DFT results

formula  symmetry  observed  theory  remark  heat of formation [eV/atom]
Ta2TiSiC4  P3m1  -  PET-OMat-S (machine-learned potential)  -  -0.06
NbMnFe₄  No. 216  -  r2SCAN meta-GGA  -  -0.09
C7H8AgN3O4  P-1  -  r2SCAN+rVV10  -  -0.14
C₁₈H₁₆O₃  No. 2  -  r2SCAN+rVV10  -  -0.16
Sc3Si5  P-62m  Sc3Si5 (AlB2 type, P6/mmm): formation enthalpy = -569 kJ/mol, or -0.737 eV/atom (298 K)  LAK  -  -0.52
Ge₂S₄F  No. 14  -  r2SCAN meta-GGA  -  -0.74
V₂AlC  No. 160  V2AlC (P63/mmc): formation enthalpy = -188 kJ/mol (at 298 K, from a reaction's equilibrium temperature)  DFT-LDA  doubtful: it includes the strain energy of another functional's geometry  -0.56
MoFeIrGe  No. 160  -  r2SCAN meta-GGA  -  -0.09
Mn3VTe8  R-3m  -  r2SCAN+rVV10  -  -0.41
AgTlMnTe₂  No. 22  -  DFT-LDA  doubtful: it includes the strain energy of another functional's geometry  0.01
CaPt₂GaSi  No. 129  -  r2SCAN meta-GGA  -  -1.01
NbSnS₂Se₂  No. 164  -  optB86b-vdW  doubtful: it includes the strain energy of another functional's geometry  -0.67
Tl3MoF6  R-3  -  r2SCAN+U  -  -2.31
MgZrIrNi  F-43m  -  DFT (PBEsol)  -  -0.53
CuPtSbSe₃  No. 19  -  r2SCAN meta-GGA  -  -0.34
BiSbTe3  Cm  -  DFT-LDA  doubtful: it includes the strain energy of another functional's geometry  -0.12
C₈H₈Br₂  No. 14  -  r2SCAN+rVV10  -  -0.06
C₁₂H₁₄ClN₃  No. 2  -  r2SCAN+rVV10  -  -0.03
Fe3NiAl4  Pmma  -  r2SCAN meta-GGA  -  -0.33
NiRuGaAl  No. 47  -  r2SCAN meta-GGA  -  -0.59
Rb4KMg3F12  Im-3m  -  r2SCAN meta-GGA  -  -3.19
MgZnIn₂F₆  No. 225  -  DFT-LDA  -  -2.53
BaSrCu₄  No. 191  -  SCAN  doubtful: it includes the strain energy of another functional's geometry  -0.03
BaFe₄Sb₁₂  No. 204  -  r2SCAN meta-GGA  -  -0.12